Computed values

| Compound | Space group | experiment | Theory | r2SCAN electron-phonon coupling strength |
|---|---|---|---|---|
| tetragonal Ga8In2Tl2Cu3 | I4/mmm, no. 139 | - | linear response in r2SCAN | 0.88 |
| trigonal Ga4NbZr7 | P-3m1, no. 164 | - | linear response in r2SCAN | 0.49 |
| CaRh2 | Fd-3m | electron–phonon coupling constant = 0.63 (polycrystal, by McMillan's formula, McMillan equation) | linear response in r2SCAN | 1.76 |
| CeRhPt4Si | P4/mmm | - | linear response in r2SCAN | 0.11 |
| tetragonal Al2Ru2LaB | P4/mmm, no. 123 | - | linear response in r2SCAN | 0.23 |